Nb3WS7Te (#6), +2.4% biaxial strain in the (001) plane | r2SCAN+rVV10 | DOS within ~0.4 eV of E_F 0.537 states/eV per atom | strain energy per atom 16.47 meV per atom | average in-plane normal stress (+ tensile, − compressive) 5.374 GPa
LaPd4In2 (I4/mmm) | r2SCAN | plasma frequency 5.2 eV | rms Fermi velocity 0.68 ×10⁶ m/s | density of states at the Fermi level for both spins 0.44 per eV per atom | λ_ep 0.38 | transport EPC parameter 0.39 | phonon energy at 50% of the integrated transport EPC strength λ_tr 9.4 meV
BiSb3Te6 (#160), temperature: 300, bands: hse06, doping: 19 | r2SCAN's bands fitted to HSE06's (with spin-orbit coupling) | E_g used (HSE06+SOC, < 0 for band overlap) 0.12 eV
Y3AgCuAuTe6 (P3), temperature: 300 | Boltzmann equation in r2SCAN | average κ_L at room temperature (BTE, r2SCAN) 0.58 W/m·K | minimum over directions of the lattice thermal conductivity κ_l at room temperature from r2SCAN Boltzmann transport 0.46 W/m·K | ratio of largest to smallest principal lattice thermal conductivity at room temperature from the phonon Boltzmann equation at the r²SCAN level 1.38 | mean relative phonon linewidth at room temperature (BTE, r2SCAN) 7.40 % | off-diagonal share of the lattice thermal conductivity at room temperature from r2SCAN Boltzmann transport 30.22 %
high-pressure clinoenstatite (MgSiO3) | r2SCAN | elastic stiffness constant C44 110 GPa | elastic stiffness constant C55 72.7 GPa | elastic stiffness constant C66 76.6 GPa | elastic stiffness constant C15 44.2 GPa | elastic stiffness constant C25 26.8 GPa | elastic stiffness constant C35 31.3 GPa
Ba3P4O13 (#2) | r2SCAN | formation energy relative to the convex hull 1 meV per atom | energy of cohesion 5.72 eV atom⁻¹ | ρ_calc 4.06 g/cm³ [experimental value: Ba3P4O13 (phase not stated): density 4.1 g/cm³ (Eu-doped)]
CrPtZnO3 (#2) | r2SCAN+U | atomic volume 11 A^3/atom
zinc blende AlAs (#216), at 4.5 GPa | PBEsol (remark: doubtful) | isotropically averaged linear thermal expansion coefficient (TEC) at room temperature 1.692 ppm/K [experimental value: AlAs (sphalerite, F-43m) at ambient pressure: linear thermal expansion coefficient 5.2 10⁻⁶/K (300 to 1100 K, mean, from lattice parameter data)]
TlRhMo2O8 (P-3m1) | r2SCAN | shortest Mo–O bond length 1.72 Å | shortest Rh–O bond length 1.98 Å | shortest Tl–O bond length 2.96 Å
Pd2NiF8 (#12) | HSE06 | maximum absolute local magnetic moment on Ni (atomic-sphere integration) 1.74 Bohr magnetons | maximum absolute local magnetic moment on Pd (atomic-sphere integration) 0.60 Bohr magnetons
PbRhTa (#216) | LDA | atomic volume 19 A^3/atom
KYb(NH2)4 (C2/c) | r2SCAN | V_zz(K) 2.24 ×10²¹ V/m² | potassium electric field gradient (EFG) asymmetry parameter 0.64 | absolute value of eQV_zz/h at the potassium nucleus 3.26 MHz | frequency of the uppermost K NQR line 1.74 MHz
CaAgSeI (R-3m), on the lattice of CaAgTeI | r2SCAN+D3(BJ) | lowest zone-center optical phonon frequency (negative if imaginary) 19.49 cm⁻¹
ZnPtMg2Sr (#107) | r2SCAN | DOS(E_F) 0.44 per eV per atom
CsCuCl2 (P4/nmm) | MACE-MPA-0 (machine-learned potential) | lowest zone-center optical phonon frequency (negative if imaginary) -69.96 cm⁻¹
GaCs2F5 (#123) | r2SCAN | calculated band gap E_g 6.5 eV
CuRh2Ba (#160) | r2SCAN | plasma frequency ω_p 3.24 eV | square root of the mean-square Fermi velocity 3.31 ×10⁵ m/s | figure of merit ρ_0λ 18.3 ×10⁻¹⁶ Ω m² | minimum unscreened plasma frequency 0.88 eV | largest principal plasma frequency 3.92 eV | ρλ product along the best axis 12.4 ×10⁻¹⁶ Ω m²
CdPbP2 (P-4m2) | SevenNet-l3i5 (machine-learned potential) | atomic volume 28 A^3/atom
Ru3Ge7 (#229) | r2SCAN | real relative permittivity (n² − k²) at 633 nm 6.8 | absorptive part ε_2 of the complex permittivity for 633 nm light 10
orthorhombic perovskite AlScO3 | revPBE+D3 | a-axis length 5.229 Å | cell length b 7.221 Å | cell length c 4.929 Å [experimental value: a = 5.232, b = 7.204, c = 4.937 Å (diffraction, on the paper's own axes)]
Bi2Sn2La (#63) | r2SCAN+rVV10 | V_zz(La) 3.06 ×10²¹ V/m² | lanthanum electric field gradient (EFG) asymmetry parameter 0.86 | absolute value of eQV_zz/h at the lanthanum nucleus 15.3 MHz | frequency of the uppermost La NQR line 3.01 MHz
BaMnSbSe4 (Pccm) | r2SCAN | magnetic moment 0.0 μ_B/atom
orthorhombic W3Lu2O12 | r2SCAN | Lu-projected mean phonon frequency 133 cm⁻¹ | W-projected mean phonon frequency 206 cm⁻¹ | O-projected mean phonon frequency 443 cm⁻¹
AlNiPdRh(110) surface (#216), 8.4 Å film | LDA | electron work function 5.2 eV